First-principles data

[AM05] Al₂PtTa (space group Cmmm, No. 65): density of states within about 0.4 eV of the Fermi level = 0.438 states/eV per atom
[r2SCAN meta-GGA] Ag₃K₄O₆ (space group C2/m, No. 12): distance to the next valence band of its spin = 1.17 eV
[r²SCAN+U] pyroxene Ge₂MnO₆Sr: isochoric specific heat at 298 K = 0.495 J/(g K)
[HSE06+D3] tetragonal AgInS₂: volume = 23.7 Å³ per atom; vs expt.: volume = 24.16 Å³/atom (diffraction)